Computed values

At the VASP (PBEsol) level, GaP with 47% GaAs, doped with 10^15.4 cm⁻³ Be, grown at 600 °C with anion share 0.7 shows a log10 p (cm^-3) of 15.40, an acceptor depth of 0.0303 eV and a supersaturation (μ − μ_sat) of -1.16 eV.
At the WC level, hexagonal K3Sb (remark: doubtful) shows a hole conductivity effective mass (directional harmonic mean) of 1.472 m_e.
In experiments on CsCdBr3 (P63/mmc), the optical gap is 4.1 eV (experimental value quoted from earlier work). According to HSE06 hybrid DFT, cubic perovskite CsCdBr3 [#221] has a calculated E_g^dir of 2.33 eV.
At the r2SCAN meta-GGA level, YTiSn [#129] shows a bulk modulus of 81 GPa.